First-principles data

[r2SCAN+D3] Lu2Si3O9 in P-62m: density = 5.36 g/cm³, energy above competing phases = 149 meV/atom
[DFT (r2SCAN)] hexagonal PV in P-6m2: resistivity at 300 K = 26 μΩ cm
[r2SCAN+rVV10] Ca(OH)2 in P-3m1, orbitals: Ca H O: exfoliation energy = 29.2 meV/Å², share of Ca s at the top of a free layer's filled states = 0.0 %, share of Ca d at the top of a free layer's filled states = 0.0 %, share of H s at the top of a free layer's filled states = 0.0 %, share of O s at the top of a free layer's filled states = 0.0 %, share of O p at the top of a free layer's filled states = 99 %
[DFT (r2SCAN)] triclinic S7Si2Zn3 in P1: density = 3.20 g/cm³, energy above competing phases = 39 meV/atom, cohesive energy = 3.70 eV/atom
[DFT (PBE)] hexagonal CuIr in P-6m2: lowest optical phonon at the zone centre (negative if imaginary) = 98.66 cm⁻¹
[DFT (r2SCAN)] ScVSi in P4/nmm (remark: the magnetic order is undecided): net magnetic moment = 0.2 μB per atom
[DFT (r2SCAN)] orthorhombic BCoMo in Pnma: net magnetic moment = 0.0 μB per atom
[r2SCAN+U] monoclinic MnNa2O7P2 in C2/c: largest atomic moment = 4.11 μB, magnetisation = 0.00 T, lead of parallel spins over the best other order = -3 meV per magnetic atom
[r2SCAN+rVV10] rhombohedral LaNaS2 in R-3m: theoretical band gap = 2.7 eV
[r2SCAN+rVV10] orthorhombic CsIO3 in Pmn21: formation energy = -1.1 eV per atom [measured: CsIO3 (phase not stated): formation enthalpy = -525.9 kJ/mol (298 K)]
[PET-OMAD-S (machine-learned potential)] RhAl in P63/mmc: bulk modulus = 171 GPa
[HSE06+D3] rhombohedral Ba2BiLaO6 in R-3: theoretical least direct gap = 4.19 eV, density = 7.27 g/cm³, energy above competing phases = -79 meV/atom [measured: Ba2BiLaO6 (C2/m): band gap = 1.6 eV (optical absorption)]
[SevenNet-0+D3(BJ) (machine-learned potential)] 2H epsilon-GaSe, two-dimensional structure, 2 layers thick: cleavage energy = 0.3 J/m²
[r2SCAN+rVV10, averaged at 300 K] LiYI4 in P2/m: mean hole mass = 1.34 mₑ
[at 0 K, r2SCAN+rVV10] monoclinic AgP2SbSe6 in P21: largest clamped Pockels coefficient r = 19.99 pm/V, clamped n³r in the best direction = 637.0 pm/V, largest clamped n³r over the permittivity along the field = 23.18 pm/V
[the learned potential PET-OMATPES, at its own relaxed structure and not DFT's] monoclinic FeNbO6Pb2 in C2/m: volume in a learned potential, at its own relaxed structure = 15.83 Å³ per atom, formation energy in a learned potential, at its own relaxed structures = -1.865 eV per atom, energy above rivals in a learned potential, at its own relaxed structures = 45 meV per atom
[DFT (PBEsol)] antifluorite Li2Te: lowest optical phonon at the zone centre (negative if imaginary) = 260.8 cm⁻¹, mean lattice thermal conductivity at 300 K = 8.532 W/(m K), mean lattice thermal conductivity at 300 K with a single isotope of each element = 9.248 W/(m K)
[hybrid DFT (HSE06)] monoclinic MoO6PbSr2 in C2/m: theoretical least direct gap = 2.12 eV
[DFT (r2SCAN)] monoclinic Br6Cs3La in P21/c: volume = 46 Å³ per atom
[DFT (PBEsol)] tetragonal N3Nb4(100) surface, 10.9 Å slab: density of states within about 0.2 eV of the Fermi level = 0.446 states/eV per atom
[DFT (r2SCAN)] La2Yb2Sb3 in I-4 (remark: the magnetic order is undecided): net magnetic moment = 0.0 μB per atom
[DFT (PBEsol)] wurtzite AlN in P63mc, -1.2% biaxial strain in the (0001) plane: energy relative to the unstrained cell = 4.736 meV/atom, mean in-plane stress, positive in tension = -5.657 GPa
[optB86b-vdW] rhombohedral BI2Sc2 in R-3m: density = 4.86 g/cm³, energy above competing phases = 230 meV/atom, states at Fermi level = 0.43 per eV per atom
[r2SCAN+rVV10] monoclinic BiOS2Sb in P21/m: density = 6.48 g/cm³, energy above competing phases = 19 meV/atom, cohesive energy = 3.61 eV/atom
[r2SCAN+rVV10] orthorhombic Br2CsGeI in Amm2: net magnetic moment = 0.0 μB per atom
[DFT (r2SCAN)] Li4BN2(N3) in Cmmm: net magnetic moment = 0.0 μB per atom
[DD-RSH-CAM] zinc blende BP in F-43m: theoretical excess of the least direct gap over the band gap by DD-RSH-CAM = 2.44 eV
[r2SCAN+rVV10 with independent particles and HSE06's gap, at long wavelengths] monoclinic I6PtRa in C2/c, gap: HSE06, wavelength: 589, thickness: 500: long-wave refractive index by independent particles = 2.80, long-wave birefringence by independent particles = 0.252
[DFT (PBE)] L12 Pt3Sn in Pm-3m: density of states within about 0.2 eV of the Fermi level = 0.302 states/eV per atom, mean Fermi velocity = 2.997 10⁵ m/s
[DFT (LDA)] CdI2-type PtSe2, two-dimensional structure, 4 layers thick: cleavage energy = 0.4 J/m²
[r2SCAN+U] tetragonal Ag3F22Mo3 in P4/m: net magnetic moment = 0.0 μB per atom
[self-consistent phonons (a learned potential corrected by r2SCAN+rVV10, on DFT's structure as the potential relaxed it when warm)] LiGaGe-type LiSbZn, temperature: 300: lowest static frequency in the superlattice at 300 K by SCPH in a potential corrected to r2SCAN = 25 cm⁻¹, static frequency of the softest mode that doubles the cell at 300 K by SCPH in a potential corrected to r2SCAN = 28 cm⁻¹, static frequency of the lowest optical mode at Γ at 300 K by SCPH in a potential corrected to r2SCAN = 62 cm⁻¹, anharmonicity σ at 300 K by SCPH as relaxed by a learned potential corrected to r2SCAN+rVV10 = 0.29, volume at 300 K by SCPH in a potential corrected to r2SCAN = 20.33 Å³ per atom, vibrational free energy at 300 K by SCPH in a potential corrected to r2SCAN = -28.3 meV per atom